First-principles data

Formula & Space group & Case & Functional & Calculated band-gap energy [eV] & experiment \\
\hline
Na2CoTiF8 & Cmmm & - & HSE06 & 3.33 & - \\
tetragonal MgScZr & I4mm & - & WC & 0.00 & - \\
Ba2ZnF8 & C2/m & - & HSE06 & 1.99 & - \\
cubic Ba$_{2}$TlTaO$_{6}$ & Fm$\bar{3}$m & - & r2SCANh & 3.82 & - \\
SrAgSbSe3 & P21/m & - & HSE06 & 1.31 & - \\
monoclinic K$_{3}$Pu$_{2}$VS$_{6}$ & C2/m & - & HSE06 & 0.98 & - \\
trigonal LaPdSbO$_{6}$ & P$\bar{3}$1c & - & r²SCAN & 2.27 & - \\
BaCa3Se4 & P63/mmc & - & HSE06 & 2.70 & - \\
monoclinic BaPaZnP$_{3}$ & P2$_{1}$/m & - & HSE06 & 1.30 & - \\
C17H13NO5 & P-1 & - & HSE06 & 2.74 & - \\
trigonal silver aluminum sulfide & P3m1 & - & HSE06 with spin-orbit coupling & 2.84 & AgAlS2 (chalcopyrite, I-42d): band gap 3.13 eV \\
tetragonal NaIr$_{4}$Si$_{4}$ & P4/mmm & - & r²SCAN & 0.00 & - \\
tetragonal MgPd$_{14}$Sn & P4/mmm & - & r²SCAN & 0.00 & - \\
monoclinic Na$_{3}$Mg$_{2}$OsO$_{6}$ & C2/m & - & HSE06 & 2.85 & - \\
trigonal CsMnInCl$_{6}$ & P312 & - & HSE06 & 4.17 & - \\
triclinic MgCdSn$_{2}$P$_{2}$As$_{2}$ & P1 & - & LAK & 1.29 & - \\
CuHg2GaSe4 & I-4 & - & HSE06 & 0.49 & - \\
orthorhombic Zn(NH$_{3}$)$_{2}$Cl$_{2}$ & Ima2 & - & HSE06 & 5.90 & - \\
Cs2ZrBr6 & P-3m1 & - & LDA & 2.56 & Cs2ZrBr6 (Fm-3m): optical gap 3.76 eV (nanostructure, UV-visible absorption onset) \\
ReWMo2Se8 & Imm2 & - & rev-vdW-DF2 & 0.00 & - \\
orthorhombic CrGa$_{2}$Sb$_{2}$ & Ibam & - & PBEsol+DMFT & 0.00 & - \\
triclinic Co$_{3}$(P$_{2}$O$_{7}$)$_{2}$ & P$\bar{1}$ & - & HSE06 & 1.85 & - \\
ZnAl2S4 & Fd-3m & - & r2SCAN+rVV10 & 2.87 & band gap 3.42 eV (spinel) \\
orthorhombic Cs$_{2}$PbTe$_{2}$ & Ibam & ε$_{biax}$ = -1.2% in the (001) plane & HSE06 & 2.12 & - \\
monoclinic aluminum vanadate & C2/m & - & HSE06 & 3.87 & - \\
orthorhombic AgMg$_{2}$InTe$_{4}$ & Pmn2$_{1}$ & - & HSE06 & 2.07 & - \\
SbPS4 & C2221 & - & r2SCAN+rVV10 & 2.05 & - \\
monoclinic Pd(SO$_{4}$)$_{2}$ & C2/m & - & GW (G0W0 from r2SCAN) & 3.37 & - \\
CsRbH2S2 & Pm & -0.75% biaxial strain in the (100) plane & PBEsol & 3.03 & - \\
tetragonal YMg$_{2}$Ag$_{3}$ & P4/mmm & - & r²SCAN & 0.00 & - \\
rhombohedral KBe$_{2}$VF$_{8}$ & R$\bar{3}$ & - & r2SCAN+U & 1.97 & - \\
triclinic CsPuSnF$_{6}$ & P1 & - & r²SCAN & 1.03 & - \\